According to AMSET without the carriers' screening of phonons (r2SCAN's bands fitted to HSE06's, with spin-orbit coupling), SrCuAs (P6$_3$/mmc) has a mobility of holes at 300 K by AMSET of 280 cm²/(V s), a peak power factor with holes at 300 K by AMSET of 7.8 μW/(cm K²), a Seebeck coefficient with 10¹⁹ holes per cm³ at 300 K by AMSET of 146 μV/K, a peak figure of merit with holes at 300 K for an assumed lattice of 0.15, a mobility of holes at 300 K by AMSET along the second-best axis of 387 cm²/(V s) and a rate at which polar phonons scatter holes in the pure crystal at 300 K of 31.9 per ps. At the AMSET in r2SCAN with spin-orbit coupling level, alpha-tin(II) sulfide (Pnma) (temperature: 300, carriers: holes, doping: 19) shows a mobility of holes at 300 K by AMSET of 110 cm²/(V s) and a Seebeck coefficient with 10¹⁹ holes per cm³ at 300 K by AMSET of 235 μV/K. In the lab, SnS (Pnma) shows a hole mobility of 7.32 cm²/(V s) (polycrystal, 9e+14 carriers per cm³, 295 K, Hall mobility, van der Pauw Hall effect).